First-principles data

| Crystal | Functional | Bulk modulus B [GPa] | observed |
|---|---|---|---|
| natalyite (NaVSi2O6) | PBE | 111 | bulk modulus 114.7 GPa (single crystal, single-crystal XRD in diamond-anvil cell to 11 GPa) |